- wurtzite magnesium telluride (space group P63mc), biaxial ε_∥ = -1.5%, (0001) plane: HSE06 hybrid DFT lowest optical phonon frequency at Γ (imaginary shown as negative) 39.79 cm-1
- Fe5Co3 (space group P4/mmm): r2SCAN meta-GGA mean atomic volume 11.4 A^3/atom
- orthorhombic WSi2 (tungsten disilicide) (space group Fddd): r2SCAN meta-GGA (remark: without LO-TO splitting) highest phonon wavenumber at q = 0 (without LO–TO splitting) 404 cm-1 [measured: WSi2 (I4/mmm): highest zone-centre phonon = 450 cm⁻¹ (film, Raman scattering)]
- monoclinic Mn1 Ni1 P6 (space group C2/m): r2SCAN meta-GGA magnetization 0.094 T, spin polarization at the Fermi level -88 %
- monoclinic C2H10Ce2F10N2 (space group C2/c), neutral vacancy on the F sublattice, 8f site at (0.18, 0.18, 1.0), F-rich conditions: r²SCAN+rVV10 ΔE_f without atomic relaxation 3.34 eV
- VOBr (space group Pmmn), at 600 K: r²SCAN+U+rVV10 a-axis κ_ph within one 100 nm crystallite 5.1 W/mK, κ_L ∥ b (within one 100 nm grain) 5.3 W/mK, κ_L ∥ c (within one 100 nm grain) 0.40 W/mK
- tetragonal Co1 N1 O1 Zn1 (space group P4/nmm): r2SCAN meta-GGA distance between the nearest cobalt and nitrogen atoms 1.84 Å, distance between the nearest cobalt and oxygen atoms 1.99 Å, distance between the nearest zinc and nitrogen atoms 2.06 Å
- orthorhombic Cd1 Cu2 Se2 Si1 Te2 (space group Fmm2), P substituting for Si: r²SCAN+rVV10 with HSE06 band edges transition level ε(+1/0) measured from the VBM 0.74 eV, transition level ε(+1/0) measured down from the CBM 0.44 eV, transition level ε(0/-1) measured from the VBM 0.98 eV, transition level ε(0/-1) measured down from the CBM 0.20 eV
- monoclinic Bi1 S3 Sc1 (space group P21/m), Fe substituting for Sc: r²SCAN+rVV10 with HSE06 band edges transition level ε(+1/0) measured from the VBM 0.12 eV, transition level ε(+1/0) measured down from the CBM 1.70 eV, transition level ε(0/-1) measured from the VBM 0.91 eV, transition level ε(0/-1) measured down from the CBM 0.90 eV
- monoclinic CaV2O6 (calcium metavanadate) (space group C2/m): GW (G0W0 from r²SCAN) computed energy band gap 5.14 eV
- AlSb/In0.0625Ga0.9375Sb on AlSb(001): HSE06 + SOC conduction band offset E_c(second layer) − E_c(first layer) -0.627 eV, valence band offset E_v(first layer) − E_v(second layer) -0.496 eV, computed band gap of the first layer 1.543 eV, computed band gap of the second layer 0.420 eV
- tetragonal ordered FeGa0.5Al0.5 (space group I4/mmm): r2SCAN meta-GGA absorptive part ε_2 of the interband dielectric function averaged from 800 to 2500 nm 23